DFT results

formula & space group & method & result & experiment \\
\hline
CoVS₂ & P3m1 & r2SCAN meta-GGA & calculated density 4.28 g cm⁻³; signed distance to the hull of all other phases (positive above) 109 meV/atom; cohesive energy (E_coh) 4.65 eV atom⁻¹ & - \\
NaMn₄SbSe₃ & Imm2 & r2SCAN meta-GGA & calculated density 4.43 g cm⁻³; cohesive energy (E_coh) 3.39 eV atom⁻¹ & - \\
CdPbS₂ & P-4m2 & DFT (PBEsol) & calculated density 5.403 g cm⁻³; mean distance to the closest neighbouring atom 2.616 Å; a-axis lattice constant 4.315 Å; c 6.334 Å; average Pb-site bond length (4 nearest neighbors) 2.816 Å & - \\
Zr6IrPb2 & P-62m & r2SCAN meta-GGA & calculated density 9.43 g cm⁻³; cohesive energy (E_coh) 5.69 eV atom⁻¹; DOS(E_F) 0.92 per eV per atom & - \\
Li₂BaPt₂ & P4/mmm & r2SCAN meta-GGA & calculated density 8.72 g cm⁻³; signed distance to the hull of all other phases (positive above) -5 meV/atom; cohesive energy (E_coh) 4.01 eV atom⁻¹; DOS(E_F) 0.24 per eV per atom & - \\
K₂RuN₂ & I4/mmm & DFT (PBE) & calculated density 3.12 g cm⁻³; signed distance to the hull of all other phases (positive above) 562 meV/atom; cohesive energy (E_coh) 3.32 eV atom⁻¹; DOS(E_F) 0.90 per eV per atom & - \\
Pt₅Al₃ & Pbam & r2SCAN meta-GGA & calculated density 15.09 g cm⁻³; signed distance to the hull of all other phases (positive above) -3 meV/atom; cohesive energy (E_coh) 5.86 eV atom⁻¹; DOS(E_F) 0.29 per eV per atom & density = 15.342 g/cm³ (X-ray) \\
SrRh2Sb2 & P4/nmm & DFT (PBEsol) & calculated density 8.26 g cm⁻³; DOS(E_F) 0.743 per eV per atom & - \\
B₂O₃ & C2 & r2SCAN+rVV10 & calculated density 2.48 g cm⁻³; signed distance to the hull of all other phases (positive above) 30 meV/atom; cohesive energy (E_coh) 6.78 eV atom⁻¹ & B2O3 (amorphous, glass): density = 1.83 g/cm³ (water-free reference density); B2O3 (phase not stated): cohesive energy = 3145.7 kJ/mol (298.15 K, enthalpy of atomisation at 298 K) \\
BaRu4P4 & Cmmm & r2SCAN+rVV10 & calculated density 5.71 g cm⁻³; cohesive energy (E_coh) 5.55 eV atom⁻¹; DOS(E_F) 0.51 per eV per atom & - \\
potarite (PdHg) & - & DFT (PBEsol) & calculated density 14.93 g cm⁻³; mean distance to the closest neighbouring atom 2.839 Å; a-axis lattice constant 3.023 Å; c 3.735 Å; average Hg-site bond length (12 nearest neighbors) 2.900 Å & density = 15.09 g/cm³ (potarite, calculated from cell, X-ray), a = 3.026, c = 3.702 Å (X-ray diffraction) \\
RbAgZnTe₂ & P2₁/c & r2SCAN+rVV10 & calculated density 5.75 g cm⁻³; signed distance to the hull of all other phases (positive above) 11 meV/atom; cohesive energy (E_coh) 2.80 eV atom⁻¹ & - \\